Computed values

Calculations on NiPtAl3 [C2/m] with DFT-r2SCAN yield a volume per atom of 15 Å3/atom. Calculations on O3-NaScO2 [R-3m] with PET-OMat-S (machine-learned potential) yield a volume per atom of 12 Å3/atom. Experimentally, it has a volume of 11.77 Å³/atom (diffraction). Calculations on monoclinic CsSnCl3 with r2SCAN+rVV10 yield a volume per atom of 33 Å3/atom. As measured, it has a volume of 34.30 Å³/atom (diffraction). Calculations on As4O4F12 [C222] with r2SCAN+D4 yield a volume per atom of 14 Å3/atom. Calculations on antifluorite K2O [Fm-3m] with DFT-PBEsol yield a volume per atom of 21 Å3/atom. Measurements on it find a volume of 22.22 Å³/atom (diffraction). Calculations on cubic CdTe [F-43m] with Stillinger-Weber (force field) yield a volume per atom of 34 Å3/atom. Measurements on CdTe (F-43m) find a volume of 34.01 Å³/atom (diffraction). Calculations on Sn2TeI2 [R-3m] with r2SCAN+rVV10 yield a volume per atom of 37 Å3/atom. Calculations on SrTc2O8 [I4/m] with DFT-PBE yield a volume per atom of 22 Å3/atom. Calculations on Na2PtTe2 [Cmc21] with DFT-r2SCAN yield a volume per atom of 27 Å3/atom. Calculations on SrRh2 [Fd-3m] with DFT-PBE yield a volume per atom of 19 Å3/atom. With DFT-r2SCAN, we obtain for LiCaCuF6 [R-3] a volume per atom of 12 Å3/atom. Calculations on ZrGa3 [I4/mmm] with DFT-r2SCAN yield a volume per atom of 17 Å3/atom. In the lab, ZrGa3 (I4/mmm) shows a volume of 17.21 Å³/atom (diffraction). Calculations on YCu2Si2 [I4/mmm] with DFT-r2SCAN yield a volume per atom of 16 Å3/atom. With r2SCAN+rVV10, we obtain for NaLiSnTe2 [P4/nmm] a volume per atom of 28 Å3/atom. Calculations on CeThN3 [C2/m] with DFT-r2SCAN yield a volume per atom of 15 Å3/atom. Calculations on RbNiFeF6 [Pmmm] with r2SCAN+U yield a volume per atom of 14 Å3/atom.